Laboratory data

compound, source, unit cell volume
"PtMnSb (half-Heusler, F-43m, Z = 4)", experimental, "239.5 Å³, or 19.96 Å³ per atom"
"C11H17NO3 (P1, 32 atoms per cell, 150 K, diffraction)", experimental, "281.1 Å³, or 8.79 Å³ per atom"
"BaEr2NiO5 (Immm, Z = 2, diffraction)", experimental, "242.1 Å³, or 13.45 Å³ per atom"
"Nb5Si3 (γ, Mn5Si3 type (D88), P63/mcm, 16 atoms per cell)", experimental, "258.1 Å³, or 16.13 Å³ per atom"
"TaH16C6N2Cl4 (Pna21, 116 atoms per cell, 104 K, diffraction)", experimental, "1279 Å³, or 11.02 Å³ per atom"
"CaSe (NaCl type, Fm-3m, 8 atoms per cell, 298 K)", experimental, "207.1 Å³, or 25.88 Å³ per atom"
"CePdPb (P-62m, 9 atoms per cell)", experimental, "215.3 Å³, or 23.93 Å³ per atom"
"CeO2 (fluorite, Fm-3m, 12 atoms per cell, powder, XRD)", experimental, "158.6 Å³, or 13.22 Å³ per atom"
"ReC2I2O2 (R-3, hexagonal axes, Z = 9, diffraction)", experimental, "1530 Å³, or 24.28 Å³ per atom"
"Ba2Ti2Fe2As4O (intergrowth of BaFe2As2 and BaTi2As2O, I4/mmm, 22 atoms per cell)", experimental, "443.7 Å³, or 20.17 Å³ per atom"
"AuSb2 (pyrite type (C2), Pa-3, Z = 4, X-ray diffraction)", experimental, "294.9 Å³, or 24.57 Å³ per atom"
"Ba2CoReO6 (Fm-3m, 40 atoms per cell)", experimental, "527.1 Å³, or 13.18 Å³ per atom"
"TmS (NaCl type, Fm-3m, Z = 4, 298 K)", experimental, "158.5 Å³, or 19.81 Å³ per atom"
"Fe2AgS3 (P21/c, Z = 4, diffraction)", experimental, "494.3 Å³, or 20.59 Å³ per atom"
"N2H6Cl2 (solid, Pa-3, 40 atoms per cell, cubic)", experimental, "491.2 Å³, or 12.28 Å³ per atom"
"Bi2WO6 (Pca21, 36 atoms per cell, 298 K, powder XRD)", experimental, "489.3 Å³, or 13.59 Å³ per atom"